Computed values

formula  space group  case  functional  remark  result  experiment
SnRaS3  Pnma  -  r²SCAN+rVV10  -  calculated energy gap 1.21 eV  -
rutile VO2  P42/mnm  +0.75% biaxial strain in the (110) plane  SevenNet-0 (machine-learned potential)  without LO-TO splitting  maximum zone-center phonon frequency (no LO-TO splitting) 575 cm^-1  unstrained VO2 (low-temperature phase, P21/c): highest zone-centre phonon 710 cm⁻¹ (infrared-active, E perpendicular to a_m, infrared spectroscopy)
Sc2CrGa3  P63/mmc  -  DFT (r2SCAN)  -  orbital-resolved DOS at E_F for Sc 3d (eV⁻¹ per Sc atom) 0.38; orbital-resolved DOS at E_F for Cr 3d (eV⁻¹ per Cr atom) 0.33; orbital-resolved DOS at E_F for Ga 4s (eV⁻¹ per Ga atom) 0.015; orbital-resolved DOS at E_F for Ga 4p (eV⁻¹ per Ga atom) 0.061  -
Pd3FeAs2  C2/m  -  DFT (r2SCAN)  -  d ln M/d ln V 2.41; bulk modulus 118 GPa  -
HfSrBaS4  Cmmm  (001) biaxial strain, ε = -0.5%  r²SCAN+SOC  -  atomic volume 26.6 Å³ per atom  -
amorphous Zr2Al2O7  -  V on Zr's site  hybrid DFT (HSE06)  this method missed its lab check; a learned potential made the glass; only 3 of 6 sites gave a value; often inside a band  SD of vertical charge transition level from E_VBM across defect sites (q: -1 → -2) 0.20 eV  -
AgScSe2(10-10) covered by indium vanadate (010)  -  -  r²SCAN+rVV10 with HSE06 band edges  -  valence band discontinuity ΔE_v (positive if higher in InVO4) -2.78 eV; conduction band discontinuity ΔE_c (positive if higher in InVO4) 0.518 eV  -
ordered BeTe0.5S0.5  I-42d  vanadium incorporated on the Be sublattice  r²SCAN with HSE06 band edges  further charges may be stable  trap level E_t − E_v (0/+1) 1.14 eV; trap depth E_c − E_t (0/+1) 1.85 eV; trap level E_t − E_v (-1/0) 2.92 eV; trap depth E_c − E_t (-1/0) 0.07 eV  -
GaZn4Cu3La2  P-4m2  -  DFT (r2SCAN)  -  imaginary dielectric function ε_2 (interband only) at 3 eV 7.4; imaginary dielectric function ε_2 (interband only) at 5 eV 7.1  -
NiAs-type titanium monosulphide  -  -  DFT (r2SCAN)  -  atomic volume 14.8 Å³ per atom  volume 15.18 Å³/atom (diffraction)
NiZnSi  Pnma  -  DFT (r2SCAN)  -  width of the hyperbolic region 0.00 eV; average imaginary part of the interband relative permittivity (800–2500 nm) 43  -
TaReGe  P-62m  -  PET-OMat-S (machine-learned potential)  -  softest optical mode frequency at q = 0 (negative if unstable) 47.55 cm^-1  -
C9H9N5O  P-1  -  r²SCAN+rVV10  -  density of states effective mass for electrons 5.3 m0; effective density of states at the conduction band edge at 300 K 3e+20 cm^-3; energy separation to the next conduction band 0.29 eV; hole eff. mass 11 m0; m*_DOS,h 8.5 m0; N_V (300 K) 6.2e+20 cm^-3  -
P6/mmm MgB2(10-11) on Fm-3m PaAs(100)  -  -  r²SCAN+rVV10  -  separation work 1.97 J/m^2; shortest distance across the interface 2.19 Å; ΔΦ (MgB2 relative to PaAs) 0.286 eV  -
Mg2Ir2Ga  P4/mbm  neutral Ga-on-Mg antisite, 40-atom cell  hybrid DFT (HSE06)  -  electronic density of states near the Fermi level (within about 0.4 eV) 0.192 states/eV per atom  -
Sn3Rh4MgBa2  P-4m2  -  DFT (r2SCAN)  metallic, and in good metals electrons carry most of the heat  Pugh ratio (K/G) 2.77; P-wave velocity V_P 4.05 km s⁻¹; transverse wave speed c_T 2.00 km s⁻¹; average elastic wave velocity v_m 2.24 km s⁻¹; θ_Debye 235 K; amorphous limit of the lattice thermal conductivity 0.55 W/m·K  -
CsHBr2  I4/mcm  on the lattice of TlHBr2  DFT (r2SCAN)  -  calculated energy gap 5.57 eV  -
copper(110)/palladium monogermanide (101) interface  -  -  r²SCAN+rVV10  -  separation work 2.96 J/m^2; shortest distance across the interface 2.35 Å; ΔΦ (Cu relative to PdGe) -0.311 eV  -
α-bismuth tetratitanate  -  -  DFT (r2SCAN)  without LO-TO splitting  maximum zone-center phonon frequency (no LO-TO splitting) 891 cm^-1  -
GaNiLa  P21/c  -  DFT (r2SCAN)  -  orbital-resolved DOS at E_F for La 5d (eV⁻¹ per La atom) 0.56; orbital-resolved DOS at E_F for La 4f (eV⁻¹ per La atom) 0.070; orbital-resolved DOS at E_F for Ni 3d (eV⁻¹ per Ni atom) 0.27; orbital-resolved DOS at E_F for Ga 4s (eV⁻¹ per Ga atom) 0.028; orbital-resolved DOS at E_F for Ga 4p (eV⁻¹ per Ga atom) 0.32  -
Pb2In2KCs  P4mm  -  DFT (r2SCAN)  doubtful  electronic density of states near the Fermi level (within about 0.4 eV) 0.194 states/eV per atom  -
LaRu2Al10  Cmcm  -  DFT (r2SCAN)  -  main component V_zz of the EFG tensor at La -0.79 ×10²¹ V/m²; (V_xx − V_yy)/V_zz at the La site 0.40; La quadrupolar coupling constant C_Q (absolute value) 3.92 MHz; highest La NQR frequency 0.827 MHz; main component V_zz of the EFG tensor at Ru 2.75 ×10²¹ V/m²; (V_xx − V_yy)/V_zz at the Ru site 0.48  -
AlAg2Zr2  Cmmm  -  DFT (r2SCAN)  -  unscreened free-carrier plasma energy ħω_p 3.97 eV; minimum principal-axis bare plasma energy ħω_p,min 2.33 eV; energy of the lowest plasmon mode 12.81 eV; plasmonic quality factor −ε_1/ε_2 at 633 nm 0.09; total solar absorptance of an opaque surface 41 %; daylight transmission at 10 nm thickness 21 %  -
In5Ba2P5  Pnma  vacant Ba site, Wyckoff 4c, x = 0.04, y = 0.25, z = 0.63, in the chemical potential limit that most favors the defect  r²SCAN+rVV10 with HSE06 band edges  further charges may be stable  E_f(q = -2, E_F = E_VBM) 1.54 eV  -